crystal & space group & method & result & experiment \\
\hline
Ca4Ge3Si & Pm & r2SCAN meta-GGA & modulus of rigidity 40 GPa; Young's modulus 95 GPa & - \\
Zr8O3N2 & C2/m & r2SCAN meta-GGA & modulus of rigidity 104 GPa; Young's modulus 262 GPa & - \\
MoSbO4 & Cc & r²SCAN+U & modulus of rigidity 56 GPa; Young's modulus 134 GPa & - \\
Sr2LaAu3 & Cmmm & r2SCAN meta-GGA & modulus of rigidity 20.7 GPa; Young's modulus 54.6 GPa; Poisson ratio (ν) 0.32; crystallographic density D_x 9.12 g/cc; bulk modulus under hydrostatic loading 49.3 GPa; universal elastic anisotropy index 0.07 & - \\
Sr2CrSbO6 & C2/m & r²SCAN+U & modulus of rigidity 70.2 GPa; Young's modulus 185 GPa; Poisson ratio (ν) 0.32; crystallographic density D_x 6.03 g/cc; bulk modulus under hydrostatic loading 171 GPa; universal elastic anisotropy index 1.6 & - \\
LaCo & P6_3/mmc & r2SCAN meta-GGA & modulus of rigidity 23.1 GPa; Young's modulus 61.3 GPa; Poisson ratio (ν) 0.32; crystallographic density D_x 7.02 g/cc; bulk modulus under hydrostatic loading 57.9 GPa; universal elastic anisotropy index 1.2 & - \\
Ca2PtCu2 & Immm & r2SCAN meta-GGA & modulus of rigidity 24.5 GPa; Young's modulus 65.9 GPa; Poisson ratio (ν) 0.35; crystallographic density D_x 6.75 g/cc; bulk modulus under hydrostatic loading 67.7 GPa; universal elastic anisotropy index 2.7 & - \\
Sr3Y2Ge3O12 & Ia-3d & r2SCAN meta-GGA & modulus of rigidity 56.4 GPa; Young's modulus 145 GPa; Poisson ratio (ν) 0.29; crystallographic density D_x 5.01 g/cc; bulk modulus under hydrostatic loading 113 GPa; universal elastic anisotropy index 0.26 & - \\
MgAgSb & F-43m & r²SCAN+rVV10 & modulus of rigidity 21.6 GPa; Young's modulus 58.7 GPa; Poisson ratio (ν) 0.36; crystallographic density D_x 6.19 g/cc; bulk modulus under hydrostatic loading 68.7 GPa; universal elastic anisotropy index 2.6 & MgAgSb (I-4c2): Young's modulus 55 GPa (polycrystal, nanostructure, indentation) \\
AlCrS3 & Pnma & r2SCAN meta-GGA & modulus of rigidity 25.6 GPa; Young's modulus 64.4 GPa; Poisson ratio (ν) 0.26; crystallographic density D_x 2.82 g/cc; bulk modulus under hydrostatic loading 43.5 GPa; universal elastic anisotropy index 1.2 & - \\
Cu3Sn & R-3m & r2SCAN meta-GGA & modulus of rigidity 37.4 GPa; Young's modulus 101 GPa; Poisson ratio (ν) 0.36; crystallographic density D_x 8.86 g/cc; bulk modulus under hydrostatic loading 117 GPa; universal elastic anisotropy index 1.1 & Cu3Sn (Pmmn): shear modulus 41.69 GPa (293 K, from Young's modulus and Poisson's ratio measured in compression), bulk modulus 113.8 GPa (ultrasonic pulse-echo); Cu3Sn (phase not stated): Poisson's ratio 0.299 (298 K), density 8.9 g/cm³ (298 K); Cu3Sn (ε): Young's modulus 133 GPa \\
Y2CoIr2 & Immm & r2SCAN meta-GGA & modulus of rigidity 42.1 GPa; Young's modulus 115 GPa; Poisson ratio (ν) 0.36; crystallographic density D_x 10.6 g/cc; bulk modulus under hydrostatic loading 136 GPa; universal elastic anisotropy index 0.83 & - \\
Mg2ZnTe3 & Cmc21 & r²SCAN+rVV10 & modulus of rigidity 15 GPa; Young's modulus 41 GPa & - \\
Ca7Pt2Au2 & Imm2 & r2SCAN meta-GGA & modulus of rigidity 16.8 GPa; Young's modulus 44.8 GPa; Poisson ratio (ν) 0.33; crystallographic density D_x 5.93 g/cc; bulk modulus under hydrostatic loading 44.3 GPa; universal elastic anisotropy index 0.85 & - \\
Mg3Mo2O8(SeO3) & P-1 & r2SCAN meta-GGA & modulus of rigidity 51.1 GPa; Young's modulus 132 GPa; Poisson ratio (ν) 0.29; crystallographic density D_x 4.20 g/cc; bulk modulus under hydrostatic loading 104 GPa; universal elastic anisotropy index 0.30 & - \\
SrPd3O4 & Pm-3n & r2SCAN meta-GGA & modulus of rigidity 71.0 GPa; Young's modulus 187 GPa; Poisson ratio (ν) 0.32; crystallographic density D_x 7.83 g/cc; bulk modulus under hydrostatic loading 174 GPa; universal elastic anisotropy index 0.01 & - \\
Ba2Fe4OS5 & Pmm2 & r2SCAN meta-GGA & modulus of rigidity 21 GPa; Young's modulus 55 GPa & - \\
MoRu3 & P-6m2 & r2SCAN meta-GGA & modulus of rigidity 151 GPa; Young's modulus 391 GPa; Poisson ratio (ν) 0.29; crystallographic density D_x 11.8 g/cc; bulk modulus under hydrostatic loading 315 GPa; universal elastic anisotropy index 0.07 & - \\
La2Ag4GaAl3 & P-4m2 & r2SCAN meta-GGA & modulus of rigidity 31.4 GPa; Young's modulus 83.6 GPa; Poisson ratio (ν) 0.33; crystallographic density D_x 6.70 g/cc; bulk modulus under hydrostatic loading 81.8 GPa; universal elastic anisotropy index 0.67 & - \\
Ba2Zn2Ga2Cr7Sn2O22 & P-3m1 & r²SCAN+U & modulus of rigidity 74.3 GPa; Young's modulus 191 GPa; Poisson ratio (ν) 0.29; crystallographic density D_x 5.84 g/cc; bulk modulus under hydrostatic loading 146 GPa; universal elastic anisotropy index 0.44 & - \\
Zr5Pt & Cmmm & r2SCAN meta-GGA & modulus of rigidity 34.0 GPa; Young's modulus 92.7 GPa; Poisson ratio (ν) 0.36; crystallographic density D_x 8.46 g/cc; bulk modulus under hydrostatic loading 112 GPa; universal elastic anisotropy index 1.1 & - \\
Zr6PdZn & I4/mmm & r2SCAN meta-GGA & modulus of rigidity 44 GPa; Young's modulus 117 GPa & - \\
SrMnRhP2 & I-4m2 & r2SCAN meta-GGA & modulus of rigidity 39.1 GPa; Young's modulus 100 GPa; Poisson ratio (ν) 0.28; crystallographic density D_x 5.52 g/cc; bulk modulus under hydrostatic loading 72.9 GPa; universal elastic anisotropy index 0.56 & - \\
HgCdS2 & P-4m2 & r²SCAN+rVV10 & modulus of rigidity 14.4 GPa; Young's modulus 40.1 GPa; Poisson ratio (ν) 0.39; crystallographic density D_x 6.19 g/cc; bulk modulus under hydrostatic loading 62.4 GPa; universal elastic anisotropy index 1.5 & - \\